Calculated properties

Task: estimate the r2SCAN+U result for monoclinic Cs<sub>2</sub>K<sub>4</sub>Cu<sub>2</sub>O<sub>5</sub> (C2).
Answer: heat of formation -1.21 eV/atom

Task: estimate the r²SCAN result for tetragonal Sc<sub>2</sub>FePd<sub>9</sub> (P4/mmm).
Answer: V<sub>zz</sub> at the Sc nucleus 0.01 ×10²¹ V/m², V<sub>zz</sub> at the Fe nucleus -0.54 ×10²¹ V/m² and EFG asymmetry parameter η at the Fe site 0.00

Q: What does r²SCAN give for the (10-12) surface plane of NiAs-type chromium antimonide?
A: The non-dissociative NH<sub>3</sub> adsorption energy with the r2SCAN functional is -1.21 eV.

Task: estimate the r²SCAN result for tetragonal La<sub>4</sub>Mg<sub>3</sub> (I4/mmm).
Answer: mean Bader charge on lanthanum atoms 0.22 e and mean Bader charge on magnesium atoms -0.29 e

Task: estimate the r²SCAN result for CoRhTe6 (R-3).
Answer: plasma energy 3.31 eV, rms band velocity at the Fermi level 5.14 ×10⁵ m/s, resistivity–mean free path product (ρλ) 24.8 ×10⁻¹⁶ Ω m², minimum plasma energy ħω_p 2.98 eV, maximum Drude plasma frequency 3.88 eV and electrical resistivity times electron mean free path (ρ·λ) for transport along the best axis 19.1 ×10⁻¹⁶ Ω m²

Q: What does r2SCAN with spin–orbit coupling give for orthorhombic Li<sub>8</sub>Sb<sub>2</sub>Po (Immm)?
A: The valence-band spin splitting is 0.00 meV, the spin-splitting parameter α of the valence band is 0.00 eV Å, the conduction-electron spin splitting is 0.00 meV and the conduction-band spin-splitting coefficient α is 0.00 eV Å.

Task: estimate the r²SCAN result for cubic LaIn<sub>3</sub> (Pm-3m).
Answer: V<sub>zz</sub> at the La nucleus 0.00 ×10²¹ V/m², V<sub>zz</sub> at the In nucleus 11.9 ×10²¹ V/m², EFG asymmetry parameter η at the In site 0.00, magnitude of the In quadrupole coupling constant 222 MHz and highest-frequency In NQR line 37.1 MHz

Q: What does r²SCAN give for orthorhombic ScZrRh (Cmcm)?
A: The magnitude of the Zr quadrupole coupling constant is 43.6 MHz, the highest-frequency Zr NQR line is 13.0 MHz, the V<sub>zz</sub> at the Rh nucleus is -4.53 ×10²¹ V/m² and the EFG asymmetry parameter η at the Rh site is 0.03.

Q: What does r2SCAN with HSE06 band edges give for a N-on-Al antisite in monoclinic ordered Ga<sub>0.75</sub>Al<sub>0.25</sub>N (Pm)?
A: The (+2/+1) level relative to the valence band maximum is 0.63 eV, the (+2/+1) level's depth below the conduction band minimum is 3.08 eV, the (+1/0) level relative to the valence band maximum is 1.98 eV, the (+1/0) level's depth below the conduction band minimum is 1.73 eV, the (0/-1) level relative to the valence band maximum is 2.15 eV and the (0/-1) level's depth below the conduction band minimum is 1.57 eV.

Q: What does r2SCAN+rVV10 give for monoclinic MoTe<sub>3</sub> (P2<sub>1</sub>/c)?
A: The mean Mo Bader volume is 16.1 Å^3 and the mean Te Bader volume is 31.6 Å^3.

Task: estimate the r²SCAN result for orthorhombic Lu<sub>3</sub>Co (Pnma).
Answer: K<sub>0</sub> 58 GPa

Q: What does r2SCAN+rVV10 give for melt-quenched amorphous Ge<sub>38</sub>As<sub>28</sub>Se<sub>34</sub> (remark: a learned potential made the glass)?
A: The ρ is 4.80 g/cm³.

Q: What does r2SCAN+rVV10 give for rhombohedral In<sub>8</sub>GaBi<sub>6</sub> (R-3)?
A: The partial DOS of In 5s states at E<sub>F</sub> per eV and In atom is 0.16, the partial DOS of In 5p states at E<sub>F</sub> per eV and In atom is 0.19, the partial DOS of Ga 4s states at E<sub>F</sub> per eV and Ga atom is 0.069, the partial DOS of Ga 4p states at E<sub>F</sub> per eV and Ga atom is 0.31, the partial DOS of Bi 6s states at E<sub>F</sub> per eV and Bi atom is 0.049 and the partial DOS of Bi 6p states at E<sub>F</sub> per eV and Bi atom is 0.22.

Q: What does r²SCAN give for WMoCo6 (P-6m2) (remark: metallic, and in good metals electrons carry most of the heat)?
A: The bulk-to-shear modulus ratio is 1.90, the compressional wave velocity is 6.02 km/s, the transverse sound velocity is 3.34 km/s, the mean sound velocity v<sub>m</sub> is 3.72 km/s, the Debye temperature is 491 K and the minimum lattice contribution to the thermal conductivity is 1.4 W/mK.

Task: estimate the r²SCAN result for Li2IrSi3 (P63/mmc) (remark: metallic, and in good metals electrons carry most of the heat).
Answer: electronic part of the thermal conductivity at 300 K derived from the electrical resistivity via the W–F law 23 W/mK, bulk-to-shear modulus ratio 1.59, compressional wave velocity 6.30 km/s, transverse sound velocity 3.69 km/s, mean sound velocity v<sub>m</sub> 4.09 km/s, Debye temperature 504 K and minimum lattice contribution to the thermal conductivity 1.3 W/mK
When it is measured, the Debye temperature is 486 K (polycrystal, calorimetric, T^3 term of normal-state heat capacity below 7 K).

Q: What does r²SCAN give for monoclinic Ca<sub>3</sub>HfSi<sub>2</sub>O<sub>9</sub> (P2<sub>1</sub>/c)?
A: The heat of formation is -3.41 eV/atom.